crystal & symmetry & case & theory & remark & result & measured \\
\hline
cubic ZrNb$_{3}$C$_{4}$ & Pm-3m & - & PET-OMAD-S (machine-learned potential) & - & volume 11.4 A^3/atom & - \\
NaHS & R3m & - & HSE06 & - & calculated smallest direct band-gap energy E$_{g}$,dir 4.48 eV & - \\
cubic NaBaAu$_{4}$ & F-43m & - & r2SCAN & - & magnetic moment 0.00 μB per atom & - \\
tetragonal Li$_{2}$Cu & I4/mmm & - & r2SCAN & - & volume 14.5 A^3/atom & - \\
rhombohedral LaBe$_{2}$Al & R3m & - & r2SCAN & - & volume 18.4 A^3/atom & - \\
barium–sulfur complex in 8 nm thick Ga$_{18}$In$_{18}$N$_{36}$ & - & - & VASP (PBE+U) & - & trap energy measured from the top of the valence band 0.9605 eV; electron capture barrier 0.0224 eV; log₁₀ of the Shockley-Read-Hall (SRH) carrier lifetime -10 s & - \\
tetragonal AcPdSi$_{3}$ & I4mm & - & r2SCAN & - & formation energy -0.68 eV per atom & - \\
alpha-Cs2CdI4 & P21/m & - & r2SCAN+rVV10 & - & volume 47.4 A^3/atom & volume = 48.51 Å³/atom (diffraction) \\
cubic CaDyS$_{2}$ & Fd-3m & - & PBEsol & 4f levels left out & calculated band gap E$_{g}$ 0.00 eV & - \\
LiAuSn2 & P-3m1 & Cd substituting for Li, 1 in 9 & r2SCAN & - & substitution energy E$_{sub}$ 0.81 eV & - \\
tetragonal CaCu$_{2}$ & I4/mmm & - & PBEsol & - & DOS within ~0.2 eV of E$_{F}$ 0.428 states/eV per atom; avg. Fermi velocity v$_{F}$ 5.623 10⁵ m/s; Voigt–Reuss–Hill shear modulus 27.32 GPa; modulus of elasticity (Hill average) 71.60 GPa; elastic constant C$_{11}$ 85.28 GPa; elastic constant C$_{12}$ 65.73 GPa & - \\
hexagonal NaSnAs & P6$_{3}$mc & - & PET-OMAD-S (machine-learned potential) & - & volume 26.8 A^3/atom & - \\